Within GGA-PBEsol, U₂Ni₂In in #127 (biaxially strained by +0.8% in the (001) plane) is found to have a net magnetization of 0.4 μB per atom.

Sr₂Ni₆B in #225 was studied in r²SCAN, where its reflection dip wavelength λ_dip equals 700 nm and its dip reflectance equals 36 %.

Within r²SCAN, PdSi₃P₂ in #1 is found to have a shear elastic modulus of 77.4 GPa, a Young's modulus of elasticity of 190 GPa, a negative ratio of transverse to axial strain of 0.23, a mass per unit volume of 4.07 g cm⁻³, a K of 116 GPa and an elastic anisotropy index Aᵁ of 0.89.

Within MACE-MPA-0 (machine-learned potential), ZrW₂HfC₄ in #12 is found to have a Hill-averaged shear modulus G_H of 181.3 GPa, an E_VRH of 462.2 GPa, an isotropic Poisson ratio (VRH) of 0.275, an aggregate compressional wave velocity V_P of 6.831 km s⁻¹, a transverse sound velocity v_t of the polycrystalline aggregate of 3.807 km s⁻¹ and a Debye characteristic temperature from elastic data of 561.2 K.

Within HSE06, Rb₂K₄Zn₂O₅ in #12 is found to have a calculated smallest direct gap of 3.00 eV and a calculated band gap including spin-orbit coupling of 2.96 eV.

Within r2SCAN+rVV10, CsPbLaO₃ in #11 is found to have an electron effective mass for density of states calculations of 0.81 mₑ, an electron effective density of states (Nc) at room temperature of 1.8e+19 per cm³, a gap to the next-higher conduction band of 0.14 eV, an effective hole mass of 5.8 mₑ, a density-of-states mass m_d* for holes of 12 mₑ and an effective DOS N_v (T = 300 K) of 9.8e+20 per cm³.

Within SevenNet-0+D3(BJ) (machine-learned potential), RbZnI₃ in #12 (remark: without LO-TO splitting) is found to have a top zone-centre optical mode of 187 cm⁻¹.

Within r²SCAN, InSnF7 in P21/c (remark: without LO-TO splitting) is found to have a top zone-centre optical mode of 668 cm⁻¹.

Sc5NbRu8In2 in P2/m was studied in MACE-MPA-0 (machine-learned potential), where its Hill-averaged shear modulus G_H equals 74.19 GPa, its E_VRH equals 191.5 GPa, its isotropic Poisson ratio (VRH) equals 0.291, its aggregate compressional wave velocity V_P equals 5.445 km s⁻¹, its transverse sound velocity v_t of the polycrystalline aggregate equals 2.957 km s⁻¹ and its Debye characteristic temperature from elastic data equals 385.2 K.

PrNdSb in I4/mmm was studied in r2SCAN, for the best-conducting or the mean polarisation (remark: above a zero of ε1 at 1.81 eV that is too damped to count), where its lowest plasmon energy (best-conducting or mean polarization) equals 13.54 eV.

CsKGe2Sb2 in P3m1 (on the lattice of CsKGe2As2) was studied in SCAN0, where its calculated band-gap energy equals 1.7 eV.

Within r²SCAN, Y₅CuS₄ in #12 is found to have a calculated band-gap energy of 0.0 eV.

Sr₃Hf₂O₇ in #68 was studied in DD-r2SCANH with spin-orbit coupling, where its minimum direct energy gap less the fundamental gap with the dielectric-dependent hybrid DD-r²SCANH equals 0.00 eV.

Within r²SCAN, C substituting for O (5-fold site) in Ca2SnO4 in Pbam (1 in 32) is found to have a total magnetization of the cell of 2 μB.

Measurements on CuAlO2 (R-3m) find a bulk modulus of 200 GPa (high-pressure X-ray diffraction). delafossite CuAlO₂ in #166 was studied in HSE06, where its HSE06 bulk modulus equals 183 GPa, its shear modulus (HSE06) equals 83 GPa and its HSE06 Young's modulus equals 216 GPa.

Within HSEsol, CeRu₄Sb₁₂ in #204 is found to have a net magnetization of 0.0 μB per atom.

Within r²SCAN, V2PdPt9 in P4/mmm is found to have a θ_CW of 282 K.

Li₄Ra₃P₄ in #71 was studied in r²SCAN, where its splitting of the top two valence bands equals 0.15 eV.

CdIn₂SnP₄ in #121 (temperature: 300, bands: hse06, carriers: holes, doping: 19) was studied in derived from AMSET without the carriers' screening of phonons (r2SCAN's bands fitted to HSE06's, with spin-orbit coupling), and from the phonons' Boltzmann equation (r2SCAN+rVV10), where its peak p-type ZT at room temperature with the calculated lattice thermal conductivity equals 0.0209.

Ni2MnIn in Fm-3m was studied in r²SCAN, where its average QTAIM atomic volume of Ni equals 13.6 Å^3, its average QTAIM atomic volume of Mn equals 11.7 Å^3 and its average QTAIM atomic volume of In equals 15.7 Å^3.

YCo₂NiB in #123 was studied in r²SCAN, where its Im ε_inter at ħω = 3 eV equals 12 and its Im ε_inter at ħω = 5 eV equals 7.2.

In the lab, IrGe (Pnma) shows a band gap of 0 eV (B13, MnP type, a metal, no gap). Within r²SCAN, IrGe in #62 is found to have a calculated band gap including spin-orbit coupling of 0.00 eV.

CaAg₂HfF₈ in #47 was studied in r²SCAN, where its electron effective mass for density of states calculations equals 0.60 mₑ, its electron effective density of states (Nc) at room temperature equals 1.2e+19 per cm³, its gap to the next-higher conduction band equals 1.49 eV, its effective hole mass equals 14 mₑ, its density-of-states mass m_d* for holes equals 14 mₑ and its effective DOS N_v (T = 300 K) equals 1.3e+21 per cm³.

A neutral Ni vacancy in infinite-layer LaNiO₂ (nickel-rich environment) was studied in r2SCAN+U, where its formation energy without structural relaxation equals 0.18 eV and its change in net magnetic moment equals 1.5 μB.

RbNbB₂O₆ in #31 was studied in HSE06, where its calculated band-gap energy equals 4.8 eV.

Within r2SCAN+U+rVV10, CrF₃·2H₂O in #14 is found to have an occupation n_3d per Cr atom of 3.9, a Cr 3d-band center vs. VBM (occupied states) of -1.95 eV, an occupation n_2p per O atom of 5.0, an O 2p-band center vs. VBM (occupied states) of -4.40 eV, an occupation n_1s per H atom of 0.3 and a H 1s-band center vs. VBM (occupied states) of -7.25 eV.

Within mBEEF, a neutral O vacancy in K₂ScRuO₆ in #225 (40 atoms per supercell) is found to have a mean density of states in a window of roughly ±0.4 eV centred on E_F of 0.484 states/eV per atom.

KCrW₂O₈ in #164 was studied in r2SCAN+U, where its electron effective mass for density of states calculations equals 4.7 mₑ, its electron effective density of states (Nc) at room temperature equals 2.5e+20 per cm³, its separation between the lowest conduction band and the next one of the same spin equals 0.01 eV, its effective hole mass equals 5.0 mₑ, its density-of-states mass m_d* for holes equals 10 mₑ and its effective DOS N_v (T = 300 K) equals 8.1e+20 per cm³.

Within HSEsol, C₁₈H₈B₂N₄O₄ in #2 (at 1 GPa) is found to have a calculated direct band gap of 1.457 eV.

La₃CuCo₂O₉ in #165 was studied in r2SCAN+U, where its C11 equals 256 GPa, its C12 equals 138 GPa, its C13 equals 115 GPa, its C33 equals 297 GPa, its C44 equals 71.2 GPa and its C14 equals -15.3 GPa.

L12-ordered CoPd₃ was studied in r²SCAN, where its volume dependence of the magnetic moment, ∂ln m/∂ln V equals 0.27 and its K equals 182 GPa.

Sr3Au7Ge4 in Imm2 was studied in r²SCAN, where its formation enthalpy equals -0.5 eV atom⁻¹.